Calculated properties

At the r²SCAN level, In5GaS8 (space group I-4) shows a vibrational entropy (50 K) of 78 J/(mol K), a vibrational entropy (100 K) of 196 J/(mol K), a vibrational entropy (200 K) of 381 J/(mol K), a vibrational entropy (298 K) of 507 J/(mol K), a vibrational entropy (600 K) of 743 J/(mol K) and a vibrational entropy (1000 K) of 920 J/(mol K).
According to r²SCAN, intermetallic YHg (space group Pm-3m, #221) has a vibrational entropy (50 K) of 23.8 J/(mol K), a vibrational entropy (100 K) of 50.4 J/(mol K), a vibrational entropy (200 K) of 82.4 J/(mol K), a vibrational entropy (298 K) of 101.8 J/(mol K), a vibrational entropy (600 K) of 136.4 J/(mol K) and a vibrational entropy (1000 K) of 161.8 J/(mol K).
At the r2SCAN+rVV10 level, Cs$_{6}$K$_{3}$GaSb$_{4}$ (cesium potassium gallium antimonide) (space group P6$_{3}$/mmc, #194) shows a vibrational entropy (50 K) of 190 J/(mol K), a vibrational entropy (100 K) of 385 J/(mol K), a vibrational entropy (200 K) of 612 J/(mol K), a vibrational entropy (298 K) of 748 J/(mol K), a vibrational entropy (600 K) of 990 J/(mol K) and a vibrational entropy (1000 K) of 1168 J/(mol K).
At the r²SCAN level, CdRhF$_{6}$ (cadmium rhodium fluoride) (space group R-3, #148) shows a vibrational entropy (50 K) of 27.2 J/(mol K), a vibrational entropy (100 K) of 71.2 J/(mol K), a vibrational entropy (200 K) of 152.0 J/(mol K), a vibrational entropy (298 K) of 214.4 J/(mol K), a vibrational entropy (600 K) of 341.6 J/(mol K) and a vibrational entropy (1000 K) of 440.0 J/(mol K).
At the r2SCAN+U level, CrTaO$_{4}$ (chromium tantalum oxide) (space group I4$_{1}$md, #109) shows a vibrational entropy (50 K) of 4.8 J/(mol K), a vibrational entropy (100 K) of 20.4 J/(mol K), a vibrational entropy (200 K) of 61.8 J/(mol K), a vibrational entropy (298 K) of 100.2 J/(mol K), a vibrational entropy (600 K) of 187.2 J/(mol K) and a vibrational entropy (1000 K) of 259.8 J/(mol K).
According to r²SCAN, alpha-NaCuPO$_{4}$ has a vibrational entropy (50 K) of 9.1 J/(mol K), a vibrational entropy (100 K) of 35.0 J/(mol K), a vibrational entropy (200 K) of 88.9 J/(mol K), a vibrational entropy (298 K) of 133.0 J/(mol K), a vibrational entropy (600 K) of 231.0 J/(mol K) and a vibrational entropy (1000 K) of 313.6 J/(mol K).
At the r²SCAN level, Sc$_{2}$TiO$_{5}$ (scandium titanium oxide) (space group Cmc2$_{1}$, #36) shows a vibrational entropy (50 K) of 4.0 J/(mol K), a vibrational entropy (100 K) of 23.2 J/(mol K), a vibrational entropy (200 K) of 78.4 J/(mol K), a vibrational entropy (298 K) of 131.2 J/(mol K), a vibrational entropy (600 K) of 248.8 J/(mol K) and a vibrational entropy (1000 K) of 345.6 J/(mol K).
At the r²SCAN level, CuCr$_{2}$S$_{4}$ (copper chromium sulfide) (space group Fd-3m, #227) shows a vibrational entropy (50 K) of 9.8 J/(mol K), a vibrational entropy (100 K) of 43.4 J/(mol K), a vibrational entropy (200 K) of 119.0 J/(mol K), a vibrational entropy (298 K) of 177.1 J/(mol K), a vibrational entropy (600 K) of 291.9 J/(mol K) and a vibrational entropy (1000 K) of 379.4 J/(mol K).
At the r2SCAN+rVV10 level, In$_{2}$SiTe (space group I-42d, #122) shows a vibrational entropy (50 K) of 30.0 J/(mol K), a vibrational entropy (100 K) of 68.4 J/(mol K), a vibrational entropy (200 K) of 122.8 J/(mol K), a vibrational entropy (298 K) of 159.2 J/(mol K), a vibrational entropy (600 K) of 226.4 J/(mol K) and a vibrational entropy (1000 K) of 276.8 J/(mol K).
According to r²SCAN, α-GaO(OH) (space group Pnma) has a vibrational entropy (50 K) of 1.6 J/(mol K), a vibrational entropy (100 K) of 9.2 J/(mol K), a vibrational entropy (200 K) of 30.0 J/(mol K), a vibrational entropy (298 K) of 50.4 J/(mol K), a vibrational entropy (600 K) of 99.6 J/(mol K) and a vibrational entropy (1000 K) of 142.4 J/(mol K). In the lab, it shows a standard entropy of 51.6 J/(mol K) (298.15 K, low-temperature heat capacity calorimetry).
At the r²SCAN level, Sr$_{2}$Sn$_{3}$O$_{8}$ (strontium tin oxide) (space group P6$_{3}$mc, #186) shows a vibrational entropy (50 K) of 22 J/(mol K), a vibrational entropy (100 K) of 74 J/(mol K), a vibrational entropy (200 K) of 182 J/(mol K), a vibrational entropy (298 K) of 274 J/(mol K), a vibrational entropy (600 K) of 473 J/(mol K) and a vibrational entropy (1000 K) of 632 J/(mol K).
According to r²SCAN, Mg$_{3}$(AsO$_{4}$)$_{2}$ (space group P2$_{1}$/c, #14) has a vibrational entropy (50 K) of 10 J/(mol K), a vibrational entropy (100 K) of 47 J/(mol K), a vibrational entropy (200 K) of 136 J/(mol K), a vibrational entropy (298 K) of 218 J/(mol K), a vibrational entropy (600 K) of 403 J/(mol K) and a vibrational entropy (1000 K) of 558 J/(mol K). In experiments on Mg3(AsO4)2 (phase not stated), the standard entropy is 53.8 cal/(mol K).
At the r2SCAN+rVV10 level, Y$_{4}$TeSe$_{5}$ (space group C2/m, #12) shows a vibrational entropy (50 K) of 55 J/(mol K), a vibrational entropy (100 K) of 153 J/(mol K), a vibrational entropy (200 K) of 299 J/(mol K), a vibrational entropy (298 K) of 393 J/(mol K), a vibrational entropy (600 K) of 564 J/(mol K) and a vibrational entropy (1000 K) of 690 J/(mol K).
At the r2SCAN+U level, CoIn$_{2}$GeO$_{6}$ (space group R3, #146) shows a vibrational entropy (50 K) of 10 J/(mol K), a vibrational entropy (100 K) of 42 J/(mol K), a vibrational entropy (200 K) of 119 J/(mol K), a vibrational entropy (298 K) of 188 J/(mol K), a vibrational entropy (600 K) of 338 J/(mol K) and a vibrational entropy (1000 K) of 460 J/(mol K).
According to r²SCAN, AgSbF$_{6}$ (space group R-3, #148) has a vibrational entropy (50 K) of 52.8 J/(mol K), a vibrational entropy (100 K) of 106.4 J/(mol K), a vibrational entropy (200 K) of 190.4 J/(mol K), a vibrational entropy (298 K) of 252.8 J/(mol K), a vibrational entropy (600 K) of 378.4 J/(mol K) and a vibrational entropy (1000 K) of 476.8 J/(mol K).
According to r²SCAN, ilmenite-type LiTaO3 (space group R-3) has a vibrational entropy (50 K) of 7.0 J/(mol K), a vibrational entropy (100 K) of 24.0 J/(mol K), a vibrational entropy (200 K) of 63.0 J/(mol K), a vibrational entropy (298 K) of 96.5 J/(mol K), a vibrational entropy (600 K) of 171.0 J/(mol K) and a vibrational entropy (1000 K) of 231.5 J/(mol K). In the lab, LiTaO3 (hexagonal, R3c) shows a standard entropy of 90 J/(mol K) (298 K).
According to r2SCAN+U, Ga$_{4}$Cr$_{2}$O$_{9}$ (gallium chromium oxide) (space group P-3c1, #165) has a vibrational entropy (50 K) of 6 J/(mol K), a vibrational entropy (100 K) of 38 J/(mol K), a vibrational entropy (200 K) of 135 J/(mol K), a vibrational entropy (298 K) of 230 J/(mol K), a vibrational entropy (600 K) of 448 J/(mol K) and a vibrational entropy (1000 K) of 630 J/(mol K).
According to r²SCAN, YP5 (space group P21/m) has a vibrational entropy (50 K) of 9.0 J/(mol K), a vibrational entropy (100 K) of 36.6 J/(mol K), a vibrational entropy (200 K) of 95.4 J/(mol K), a vibrational entropy (298 K) of 142.2 J/(mol K), a vibrational entropy (600 K) of 237.6 J/(mol K) and a vibrational entropy (1000 K) of 312.0 J/(mol K).
At the r2SCAN+rVV10 level, defect chalcopyrite CdGa$_{2}$Te$_{4}$ shows a vibrational entropy (50 K) of 56.7 J/(mol K), a vibrational entropy (100 K) of 131.6 J/(mol K), a vibrational entropy (200 K) of 235.2 J/(mol K), a vibrational entropy (298 K) of 301.0 J/(mol K), a vibrational entropy (600 K) of 421.4 J/(mol K) and a vibrational entropy (1000 K) of 509.6 J/(mol K).
At the r²SCAN level, SrNiGe2 (space group Cmcm) shows a vibrational entropy (50 K) of 14.0 J/(mol K), a vibrational entropy (100 K) of 50.0 J/(mol K), a vibrational entropy (200 K) of 106.4 J/(mol K), a vibrational entropy (298 K) of 143.6 J/(mol K), a vibrational entropy (600 K) of 211.6 J/(mol K) and a vibrational entropy (1000 K) of 262.0 J/(mol K).
According to r2SCAN+U, CuCo$_{3}$(PO$_{4}$)$_{4}$ (space group Pm, #6) has a vibrational entropy (50 K) of 22 J/(mol K), a vibrational entropy (100 K) of 86 J/(mol K), a vibrational entropy (200 K) of 238 J/(mol K), a vibrational entropy (298 K) of 377 J/(mol K), a vibrational entropy (600 K) of 698 J/(mol K) and a vibrational entropy (1000 K) of 979 J/(mol K).
At the r2SCAN+rVV10 level, cinnabar (HgS) shows a vibrational entropy (50 K) of 19.8 J/(mol K), a vibrational entropy (100 K) of 39.4 J/(mol K), a vibrational entropy (200 K) of 66.2 J/(mol K), a vibrational entropy (298 K) of 84.2 J/(mol K), a vibrational entropy (600 K) of 117.8 J/(mol K) and a vibrational entropy (1000 K) of 143.0 J/(mol K). In experiments on it, the standard entropy is 82.4 J/(mol K) (cinnabar (red), 298.15 K).
At the r2SCAN+rVV10 level, K$_{2}$AgAuTe$_{2}$ (potassium silver gold telluride) (space group P-6m2, #187) shows a vibrational entropy (50 K) of 60.6 J/(mol K), a vibrational entropy (100 K) of 135.6 J/(mol K), a vibrational entropy (200 K) of 230.4 J/(mol K), a vibrational entropy (298 K) of 288.0 J/(mol K), a vibrational entropy (600 K) of 391.8 J/(mol K) and a vibrational entropy (1000 K) of 468.0 J/(mol K).
According to r²SCAN, V$_{5}$Te$_{4}$ (vanadium telluride) (space group C2/m, #12) has a vibrational entropy (50 K) of 28.8 J/(mol K), a vibrational entropy (100 K) of 100.8 J/(mol K), a vibrational entropy (200 K) of 221.4 J/(mol K), a vibrational entropy (298 K) of 303.3 J/(mol K), a vibrational entropy (600 K) of 455.4 J/(mol K) and a vibrational entropy (1000 K) of 569.7 J/(mol K).